We ran r2SCAN+rVV10 on CuGeSbTe [R3m] and found that its net magnetization is 0.00 Bohr magnetons per atom.
When Sr2LaPd2 [P4/mbm] is calculated with r2SCAN meta-GGA, the number of electrons in occupied 5d states per La atom is 2.4, the barycentre of the filled part of the La 5d band referenced to the Fermi energy is -1.59 eV, the number of electrons in occupied 4f states per La atom is 0.1, the barycentre of the filled part of the La 4f band referenced to the Fermi energy is -2.06 eV, the number of electrons in occupied 4d states per Pd atom is 9.5 and the barycentre of the filled part of the Pd 4d band referenced to the Fermi energy is -2.93 eV.
When O vacancy in V2O3(SeO4)2 [C2/c] (site 8f at 0.15 0.12 0.91) is calculated with r2SCAN with HSE06 band edges (remark: further charges may be stable), the ZPL (e⁻ capture at q = +1) is 2.15 eV, the relaxation energy E$_{rel}$ (electron capture, initial charge +1) is 0.94 eV, the mean phonon energy E$_{ph}$ for capture of an electron by the +1 charge state is 64 meV and the HR factor S, lower limit (e⁻ capture, charge state +1) is 14.7.
We ran r2SCAN meta-GGA on Na$_{2}$CdSiO$_{4}$ [I-42m] and found that its mass per unit volume is 3.85 g/cm^3, its E$_{compound}$ − E$_{competing}$ phases is 46 meV atom⁻¹ and its crystal binding energy relative to isolated atoms is 4.59 eV per atom.
When MnCo$_{4}$Ge$_{6}$ [I-42m] is calculated with r2SCAN meta-GGA, the bulk elastic modulus is 146 GPa.
We ran r2SCAN meta-GGA on LuBiO$_{3}$ [R3c] and found that its maximum longitudinal piezoelectric coefficient e$_{33}$* is 4.44 C m⁻², its max. longitudinal piezo coefficient d is 97.2 pC/N, its largest piezoelectric shear constant d is 179 pC/N, its absolute hydrostatic piezoelectric constant d$_{h}$ is 50.1 pC/N, its maximum longitudinal piezoelectric voltage coefficient is 149 mV m/N and its largest squared electromechanical coupling coefficient for thickness vibration is 51.2 %.
We ran r2SCAN meta-GGA on Hf$_{4}$Ru$_{3}$Rh [I4/mmm] and found that its average Bader charge of Hf is 1.58 e, its average Bader charge of Ru is -1.58 e and its average Bader charge of Rh is -1.57 e.
We ran r2SCAN meta-GGA on PdPt$_{2}$In$_{4}$ [R-3m] and found that its electric field gradient V$_{zz}$ at Pd is -13.1 ×10²¹ V/m², its asymmetry parameter of the electric field gradient at Pd is 0.00, its magnitude of the Pd quadrupole coupling constant is 209 MHz and its highest Pd NQR frequency is 62.6 MHz.
We ran HSE06 hybrid DFT on Cd$_{2}$Zn$_{5}$Te$_{7}$ [R3m] and found that its calculated widest DOS gap near the Fermi level E$_{F}$ is 1.799 eV and its calculated HOMO-LUMO gap is 1.799 eV.
When MnCr [Pm-3m] ((1+1) SL) is calculated with DFT-LDA, the net magnetization is 0.00 Bohr magnetons per atom.
When ZnSc$_{2}$Te$_{4}$ [Fd-3m] is calculated with r2SCAN+rVV10, the K/G is 2.45, the longitudinal speed of sound is 3.93 km/s, the v$_{t}$ is 2.02 km/s, the mean sound velocity v$_{m}$ is 2.26 km/s, the Debye temperature T$_{D}$ is 218 K and the theoretical minimum κ$_{L}$ is 0.46 W/m·K.
We ran r2SCAN+rVV10 on a (001) slab of stannite-type Cu$_{2}$CdSiTe$_{4}$ (top layer half a layer of Cu, then 2 Te) and found that its azimuthally averaged tensile surface stress is 0.1 N/m.
When Ba$_{5}$Ti$_{4}$MoO$_{15}$ [Cmmm] is calculated with r2SCAN+U, the number of electrons in occupied 5p states per Ba atom is 5.9, the barycentre of the filled part of the Ba 5p band referenced to the Fermi energy is -11.63 eV, the number of electrons in occupied 3d states per Ti atom is 1.9, the barycentre of the filled part of the Ti 3d band referenced to the Fermi energy is -4.39 eV, the number of electrons in occupied 4d states per Mo atom is 3.8 and the barycentre of the filled part of the Mo 4d band referenced to the Fermi energy is -4.23 eV.
We ran r2SCAN meta-GGA on K7Cu3O8 [P-1] and found that its conduction-band effective mass is 6.10 mₑ.
We ran r2SCAN+U on Tl2Cu3(SeO3)6 [P-1] and found that its maximum on-site magnetic moment is 0.72 μB, its magnetization is 0.00 T and its energy change from FM to the most stable non-FM ordering is -15 meV per magnetic atom.
We ran DFT (PBEsol) on BaPd$_{2}$Cd$_{2}$ [I4/mmm] and found that its mass per unit volume is 8.26 g/cm^3, its E$_{compound}$ − E$_{competing}$ phases is 61 meV atom⁻¹ and its DOS at E$_{F}$ is 0.40 per eV per atom.
We ran HSE06 hybrid DFT on electron transport in ErSeI [Pmmn] and found that its (PF/τ)_max (300 K) is 18 ×10¹⁰ W/(m K² s), its (PF/τ)_max (600 K) is 49 ×10¹⁰ W/(m K² s) and its (PF/τ)_max (900 K) is 77 ×10¹⁰ W/(m K² s).
We ran r2SCAN+rVV10 on Ga$_{2}$Se$_{5}$ [I4/m] (at T = 300 K) and found that its frequency below which phonons contribute 50% of κ$_{L}$ in 100 nm grains is 53 cm⁻¹ and its frequency below which phonons contribute 90% of κ$_{L}$ in 100 nm grains is 141 cm⁻¹.
We ran DFT (PBEsol) on Ca9Nb7O24 [R-3] and found that its E$_{form}$ is -2.93 eV per atom.
We ran r2SCAN meta-GGA on LaPtAu [Imm2] and found that its DOS at the Fermi level is 0.53 per eV per atom.
We ran r2SCAN and r2SCAN+rVV10 on Bi2Sn2Te5 [P-3m1] and found that its ion-clamped dielectric constant is 33.2, its ionic contribution to the dielectric constant is 169, its refr. index is 5.76, its birefringence δ is 0.970, its electronic zero-frequency reflectivity R(0) is 0.496 and its α$_{e}$ is 65.9 Å³ per formula unit.
We ran r2SCAN+U on Cu3Co9O16 [C222] and found that its cell volume per atom is 9.3 A^3/atom.
We ran r2SCAN+rVV10 on BaBS$_{3}$ [P1] and found that its conduction-band effective mass is 1.30 mₑ.
We ran r2SCAN+rVV10 on GaAl4Sb5 [Imm2] and found that its mass per unit volume is 4.50 g/cm^3, its E$_{compound}$ − E$_{competing}$ phases is 1 meV atom⁻¹ and its crystal binding energy relative to isolated atoms is 3.43 eV per atom.
When CuZnS$_{2}$ [R3m] is calculated with r2SCAN meta-GGA, the number of electrons in occupied 3d states per Cu atom is 9.5, the barycentre of the filled part of the Cu 3d band referenced to the Fermi energy is -2.40 eV, the number of electrons in occupied 3d states per Zn atom is 10, the barycentre of the filled part of the Zn 3d band referenced to the Fermi energy is -6.44 eV, the number of electrons in occupied 3p states per S atom is 5.0 and the barycentre of the filled part of the S 3p band referenced to the Fermi energy is -3.08 eV.
When In$_{2}$GaVO$_{6}$ [R3] is calculated with r2SCAN+U, the shortest Ga–O bond length is 1.95 Å, the shortest V–O bond length is 1.99 Å and the shortest In–O bond length is 2.11 Å.
When Pd2Se3 [Cmcm] is calculated with r2SCAN+rVV10 (remark: without LO-TO splitting), the highest-frequency Γ mode without LO–TO splitting is 262 cm⁻¹.
When a neutral Sc vacancy defect in Pt$_{2}$Sc$_{2}$O$_{7}$ [Fd-3m] (scandium chemical potential at its upper limit) is calculated with r2SCAN meta-GGA, the unrelaxed defect formation energy is 14.21 eV and the Δμ$_{tot}$ is 3 μB.
When a pair made of a Sc atom occupying an Al lattice site and a C atom occupying a N lattice site in w-aluminium nitride is calculated with HSE06 hybrid DFT (remark: C_N–Sc_Al(+4) may not be converged; C_N(+5) may not be converged), the binding energy of the complex for E$_{F}$ at the VBM (> 0 is attractive) is 0.57 eV.
When cubic perovskite barium lithium fluoride is calculated with r2SCAN meta-GGA, the bulk elastic modulus is 80 GPa. Measurements on it find a bulk modulus of 75.9 GPa (powder, equation of state from high-pressure diffraction).
When electron transport in thulium orthovanadate [I4$_{1}$/amd] is calculated with r2SCAN+SOC, the thermopower at 300 K for a doping level of 1e+18 cm⁻³ is -517 μV/K, the thermopower at 300 K for a doping level of 1e+19 cm⁻³ is -321 μV/K, the thermopower at 300 K for a doping level of 1e+20 cm⁻³ is -142 μV/K and the thermopower at 300 K for a doping level of 1e+21 cm⁻³ is -38 μV/K.
When the H self-interstitial in sodium tetrahydroborate [P4$_{2}$/nmc] is calculated with HSE06 hybrid DFT, the trap level E$_{t}$ − E$_{v}$ (+1/-1) is 4.25 eV and the trap depth E$_{c}$ − E$_{t}$ (+1/-1) is 3.37 eV.